At the SevenNet-0 (machine-learned potential) level, UAg₂ (Cmcm, orthorhombic) shows a G_H of 20.87 GPa, a Young's modulus E in the Hill approximation of 57.23 GPa, a Poisson's ratio from the Hill-averaged bulk and shear moduli of 0.371, a polycrystalline longitudinal sound velocity of 3.039 km/s, an aggregate shear-wave velocity V_S of 1.377 km/s and a θ_D from the mean sound velocity of 163.0 K.

According to HSE12+SOC, TiNbSe (P4/nmm) has a density of states N(E) averaged over approximately E_F ± 0.2 eV of 0.382 states/eV per atom.

At the r2SCAN+SOC level, TiMo₂Ru₃ (P4/mmm, tetragonal) shows a density of states N(E) averaged over approximately E_F ± 0.2 eV of 0.815 states/eV per atom.

At the r2SCAN level, rhombohedral Ca₃SiO₅ (R3m, rhombohedral) shows a volume per atom of 13.6 Å^3/atom. In the lab, it shows a volume of 13.10 Å³/atom (diffraction).

According to r2SCAN, BaMg₉Al₂ (I4₁/amd, tetragonal) has an absorptive part of the interband relative permittivity at 0.5 eV of 97, an absorptive part of the interband relative permittivity at 0.75 eV of 75, an absorptive part of the interband relative permittivity at 1 eV of 61, an absorptive part of the interband relative permittivity at 1.25 eV of 60, an absorptive part of the interband relative permittivity at 1.5 eV of 46 and an absorptive part of the interband relative permittivity at 2 eV of 24.

According to r2SCAN, Ba2Zn7Ga (P-4m2) has a real part of the dielectric constant at a wavelength of 633 nm of -12 and an imaginary part of the dielectric constant at a wavelength of 633 nm of 21.

According to r2SCAN, a neutral Al vacancy defect in Fe₃Co₄Al (P4/mmm, tetragonal) (Al-rich regime) (remark: ends as Co on Al's site beside a vacancy of Co) has an unrelaxed defect formation energy of 3.66 eV and a net moment change of 1.8 Bohr magnetons.

According to rev-vdW-DF2, a (101̄0) slab of Y₃Sb₂Te (film thickness ~11 Å, {211}-oriented with respect to the parent cubic axes, Sc in place of the outermost Y) has a vacuum work function of 4.02 eV.

At the HSE06 level, BiCuTeO₆ (P2/c, monoclinic) shows a computed E_g (direct) of 1.86 eV and a computed E_g (with SOC) of 1.85 eV.

According to G0W0@r2SCAN, Cs₂CaSnCl₆ (P4, tetragonal) (start: r²SCAN) has a minimum direct band gap E_g (G0W0 on r2SCAN) of 4.68 eV and a lowest direct bandgap relative to the fundamental bandgap (one-shot GW from r2SCAN) of 0.05 eV.

According to r2SCAN+U, Na₂CoCl₄ (Pnma, orthorhombic) has a square root of the a-axis mean-square displacement of Cl at 298 K of 0.172 angstrom, an rms displacement u_rms of Cl along [010] at T = 298 K of 0.171 angstrom and a u_rms,∥c(Cl, 298 K) of 0.153 angstrom.

According to r2SCAN+U, SnTaV₂O₈ (Cmmm, orthorhombic) has a bulk modulus B_0 of 235 GPa.

According to r2SCAN+rVV10 shifted to the HSE06 gap, MgTe (Pm3̄n, cubic) has a refractive index extrapolated to infinite wavelength of 2.07, an electronic part of the relative permittivity (ε_el) of 4.29, a refractive index at 589 nm of 2.19, a reciprocal dispersive power of 12, a threshold energy for direct absorption of 1 per micrometer of 3.08 eV and a computed absorption threshold measured from the band-gap energy of 0.06 eV.

At the r2SCAN level, Li₂ErSbS₄ (P2/m, monoclinic) shows a hole effective mass at 13° from the c axis of 0.19 m0, a m_h* (13° from a*) of 0.72 m0 and a hole effective mass along the b axis of 0.98 m0.

At the evGW0@r2SCAN level, Mg₂Ti₂Ir₂InAl (P4̄m2, tetragonal) (+1% biaxial strain parallel to (001)) shows a strong-absorption edge at α = 10 × 10⁴ cm⁻¹ of 1.771 eV, a R at 589 nm of 55.46 %, a refractive index at 589 nm of 6.222, an extinction coefficient κ (λ = 589 nm) of 1.931, a refractive index at 193 nm of 1.510 and an extinction coefficient κ (λ = 193 nm) of 2.475.

At the SevenNet-l3i5 (machine-learned potential) level, SnGe₅ (P3m1, trigonal) (6 GPa) shows a lowest zone-center optical phonon frequency (negative if imaginary) of 41.97 cm⁻¹.

At the r2SCAN level, Li₂Y₂PaS₆ (C2/m, monoclinic) shows an effective density of states at the valence band edge at 300 K of 9.7e+20 per cm³, a valence-band separation E_v1 − E_v2 within the VBM spin channel of 2.15 eV and a magnitude of the VBM offset between spin channels of 2.13 eV.

At the HSE06 with spin–orbit coupling level, n-type conduction in CdCN₂ (R3̄m, rhombohedral) shows a thermoelectric power at 600 K and a carrier density of 1e+18 cm⁻³ of -649 uV/K, a thermoelectric power at 600 K and a carrier density of 1e+19 cm⁻³ of -451 uV/K, a thermoelectric power at 600 K and a carrier density of 1e+20 cm⁻³ of -259 uV/K and a thermoelectric power at 600 K and a carrier density of 1e+21 cm⁻³ of -99 uV/K.

According to HSE06, ZrAuAl (P6₃mc, hexagonal) has a computed VBM–CBM gap of 0.00 eV.

According to r2SCAN+U+rVV10, CsCuFe₂Cl₈ (C2/m, monoclinic) has a m*_DOS (electrons) of 8.4 m0, an effective density of states for electrons at T = 300 K of 6.1e+20 per cm³, a gap to the next-higher conduction band in the same spin channel of 0.04 eV, a hole mass of 7.1 m0, a valence-band density-of-states effective mass of 7.7 m0 and an effective density of states at the valence band edge at 300 K of 5.3e+20 per cm³.

According to r2SCAN, Y3Zn3Si2 (Cmcm) has a bare Drude plasma energy of 2.85 eV, a lowest principal unscreened plasma frequency of 2.26 eV, a lowest plasmon excitation energy of 14.22 eV, a total solar absorptance of an opaque surface of 49 %, a visible light transmittance of a 10 nm film of 30 % and an energy width ΔE of the hyperbolic window of 0.00 eV.

At the HSE06 level, Ba₄Bi₃NiO₁₂ (Im3̄m, cubic) shows a max abs(m) in Ni atomic spheres of 1.70 Bohr magnetons.

At the r2SCAN level, ScPt₃Si₂ (C2/m, monoclinic) shows a nearest-neighbour bond length d(Pt–Si) of 2.30 angstrom, a nearest-neighbour bond length d(Sc–Pt) of 2.87 angstrom and a nearest-neighbour bond length d(Sc–Si) of 2.92 angstrom.

At the r2SCAN level, the 151Eu Mössbauer spectrum of RbEuIrH₆ (F4̄3m, cubic) shows a δ(Eu) relative to EuF₃ of -13.8 mm/s and an eQV_zz(Eu) of 0.00 mm/s.